{"formula": "VMo2O6", "sg": "P42/mnm", "xc": "r²SCAN+rVV10", "mean atomic volume [Å³ per atom]": 10.6}
{"formula": "TaNb8", "sg": "I4/mmm", "xc": "r2SCAN meta-GGA", "electric field gradient Vzz at Ta [×10²¹ V/m²]": -1.92, "EFG asymmetry parameter η at the Ta site": 0.00, "Ta quadrupolar coupling constant CQ (absolute value) [MHz]": 147, "highest nuclear quadrupole resonance frequency of tantalum [MHz]": 31.5}
{"formula": "Ti4CoGe3", "sg": "I4/mcm", "case": "(101) surface, 8.8 Å film", "xc": "DFT (PBEsol)", "workfunction [eV]": 4.15}
{"formula": "NaW2O5(AsO4)", "sg": "P212121", "case": "Mo on As's site, in the growth that favours it most", "xc": "r²SCAN with HSE06 band edges", "remark": "further charges may be stable", "E_form at the VBM (q = +1) [eV]": -2.13, "E_form at the VBM (q = 0) [eV]": 1.07}
{"formula": "Ca2MnSi2", "sg": "C2/m", "xc": "r2SCAN meta-GGA", "ħω_p [eV]": 1.00, "r.m.s. Fermi speed [×10⁵ m/s]": 1.75, "figure of merit ρ0λ [×10⁻¹⁶ Ω m²]": 106, "smallest intraband plasma frequency [eV]": 0.63, "maximum plasma energy ħω_p [eV]": 1.48, "resistivity–mean free path product along the best axis [×10⁻¹⁶ Ω m²]": 61.1}
{"formula": "rutile NiF2", "sg": "P42/mnm", "xc": "r²SCAN+D4", "elastic tensor component C33 [GPa]": 226, "elastic tensor component C44 [GPa]": 44.5, "elastic tensor component C66 [GPa]": 106, "lab value": "C33 220.8 GPa (300 K, ultrasonic pulse superposition), C44 46.5 GPa (300 K, ultrasonic pulse superposition), C66 99.4 GPa (300 K, ultrasonic pulse superposition)"}
{"formula": "NbTe5", "sg": "Cmcm", "xc": "r²SCAN+DMFT at 600 K with a fixed double counting, paramagnetic", "Eg (DMFT, paramagnetic) [eV]": 0.0, "DMFT quasiparticle mass enhancement m*/mb": 1.15, "γ_DMFT per f.u. [mJ/(mol K²)]": 5.9, "DMFT local moment μ_loc (instantaneous) [μB]": 1.74, "long-lived local magnetic moment (DMFT) [μB]": 0.23}
{"formula": "BaWN3", "sg": "P2", "xc": "r²SCAN shifted to the HSE06 gap", "RI at 589 nm (along b)": 2.49, "n(589 nm) at 22° from the a axis": 2.80, "n (λ = 589 nm, E at 29° to c)": 4.52}
{"formula": "Ca3Si2O7", "sg": "P21/c", "case": "holes", "xc": "r²SCAN+SOC", "maximum power factor divided by relaxation time at room temperature [×10¹⁰ W/(m K² s)]": 6.2, "maximum power factor divided by relaxation time at 600 K [×10¹⁰ W/(m K² s)]": 7.7}
{"formula": "NiCu", "sg": "P-6m2", "xc": "r2SCAN meta-GGA", "hyperbolic bandwidth [eV]": 0.00, "average interband dielectric loss factor ε″ over the 800–2500 nm band": 37}
{"formula": "wolframite InTaO4", "case": "In monovacancy, in the growth that favours it most", "xc": "r²SCAN with HSE06 band edges", "remark": "further charges may be stable", "E_form at the VBM (q = +2) [eV]": 3.33, "E_form at the VBM (q = +1) [eV]": 4.61, "E_form at the VBM (q = 0) [eV]": 6.26, "E_form at the VBM (q = -1) [eV]": 7.70, "E_form at the VBM (q = -3) [eV]": 10.78}
{"formula": "Y2ZnAl3", "sg": "Fmmm", "xc": "r2SCAN meta-GGA", "total magnetic moment per atom [Bohr magnetons per atom]": 0.00}
{"formula": "ordered HgBr0.5Cl0.5", "sg": "I4mm", "xc": "r²SCAN+rVV10 shifted to the HSE06 gap", "photon energy at which the direct absorption coefficient reaches 1 μm⁻¹ [eV]": 3.74, "computed offset of the absorption onset above the band gap [eV]": 0.75, "photon energy at which the direct absorption coefficient reaches 10 μm⁻¹ [eV]": 3.75, "direct optical absorption coefficient α at λ = 589 nm [per μm]": 0.00, "photovoltaic efficiency limit of a 0.5 μm film from direct optical transitions [%]": 0.3}
{"formula": "K2Mn3S4", "sg": "P2/c", "xc": "HSE06 hybrid DFT", "computed min. direct gap [eV]": 3.45}
{"formula": "C12H15ClN2O2S", "sg": "P-1", "xc": "r²SCAN+rVV10", "computed dE_g^dir/d ln V [eV]": 0.01, "bulk modulus [GPa]": 13.5}
{"formula": "YAg2Sn3Se6", "sg": "C2/m", "xc": "r²SCAN+rVV10", "distance between the nearest silver and selenium atoms [angstrom]": 2.85, "distance between the nearest yttrium and selenium atoms [angstrom]": 2.85, "distance between the nearest tin and selenium atoms [angstrom]": 2.89}